{"formula": "YCuBC", "sg": "P4/nmm", "xc": "r²SCAN", "unscreened intraband plasma energy [eV]": 4.08, "smallest principal value of unscreened ħω_p [eV]": 3.13, "energy of the lowest plasmon mode [eV]": 17.00, "plasmonic quality factor −ε1/ε2 at 633 nm": 0.06, "solar absorptance of an opaque sample [%]": 50, "T_lum (film thickness 10 nm) [%]": 37}
{"formula": "Ca-Pd-Ag compound Ca6Pd5Ag", "sg": "Cmmm, #65", "case": "(010) face, 7.4 Å thick", "xc": "LDA", "remark": "doubtful: it includes the strain energy of another functional's geometry", "surface energy γ [J m-2]": 1.04}
{"formula": "KRhF6 (potassium rhodium fluoride)", "sg": "R-3, #148", "case": "at 20 GPa", "xc": "WC", "net spin moment [Bohr magnetons per atom]": 0.25}
{"formula": "alpha-Li2O", "case": "geometry optimized with r2SCAN", "xc": "G0W0 from r²SCAN", "computed band-gap energy [eV]": 8.21, "experiment": "optical gap = 6.6 eV (optical absorption)"}
{"formula": "anti-ThCr2Si2-type La2BiO2", "xc": "r²SCAN", "smallest principal plasma frequency ħω_p [eV]": 0.16, "second-highest principal plasma energy divided by the highest": 1, "flat-surface solar absorptance [%]": 52, "visible light transmission (VLT) at 10 nm film thickness [%]": 92, "plasmonic quality factor −ε1/ε2 at 633 nm": 0.00, "633 nm reflectivity [%]": 41}
{"formula": "Sr-Rh-Pd compound Sr4RhPd", "sg": "C2/c, #15", "xc": "r²SCAN", "average Sr Bader charge [e]": 1.07, "average Rh Bader charge [e]": -2.07, "average Pd Bader charge [e]": -2.21}
{"formula": "AuSnIrS3", "sg": "Cmcm", "case": "(011) surface, ending in S over S and SnS", "xc": "r²SCAN", "S surface-atom displacement along the outward normal, referenced to the slab center [Å]": -0.05}
{"formula": "Y6Pd2O", "sg": "P21/c", "xc": "r²SCAN", "average volume of yttrium atoms by Bader partitioning [Å^3]": 21.3, "average volume of palladium atoms by Bader partitioning [Å^3]": 37.9, "average volume of oxygen atoms by Bader partitioning [Å^3]": 14.4}
{"formula": "cadmium on top of indium arsenide (001)", "xc": "r²SCAN", "interfacial energy [J m-2]": 0.403}
{"formula": "ML MoSSe (Se side down)/lead(111) interface", "xc": "r²SCAN+rVV10", "unrelaxed separation energy per unit area [J m-2]": 0.413, "interface distance d [Å]": 3.38, "contact work function [eV]": 3.87, "VL shift on addition of the two-dimensional layer [eV]": 1.12}
{"formula": "Pa6P2Te3S", "sg": "C2/m, #12", "xc": "r²SCAN+rVV10", "Vzz(P) [×10²¹ V/m²]": 0.65, "ηQ(P)": 0.04, "Vzz(S) [×10²¹ V/m²]": 0.23, "ηQ(S)": 0.17, "S quadrupolar coupling magnitude [MHz]": 0.394, "highest-frequency S NQR line [MHz]": 0.198}
{"formula": "ScC (scandium carbide)", "sg": "Pnma, #62", "case": "(001) face", "xc": "r²SCAN", "surface energy γ [J m-2]": 2.00}
{"formula": "LiBiZnO4 (lithium bismuth zinc oxide)", "sg": "Imma, #74", "xc": "r²SCAN", "Vzz(Li) [×10²¹ V/m²]": -0.014, "ηQ(Li)": 0.22, "Li quadrupolar coupling magnitude [MHz]": 0.014, "highest-frequency Li NQR line [MHz]": 0.007, "Vzz(Bi) [×10²¹ V/m²]": -38.0, "ηQ(Bi)": 0.67}
{"formula": "AgIn5S8 (silver indium sulfide)", "sg": "F-43m, #216", "xc": "r²SCAN", "electron Fröhlich coupling constant": 0.450, "polaron binding energy for electrons [meV]": 16, "e⁻ polaron eff. mass [m_e]": 0.13, "effective longitudinal optical phonon frequency [meV]": 36}
{"formula": "MgPb3O4 (magnesium lead oxide)", "sg": "P-43m, #215", "xc": "HISS", "computed band-gap energy [eV]": 1.13}
{"formula": "SmCoSi2 (samarium cobalt silicide)", "sg": "Cmcm, #63", "xc": "r²SCAN", "average Sm Bader charge [e]": 1.53, "average Co Bader charge [e]": -0.89, "average Si Bader charge [e]": -0.32}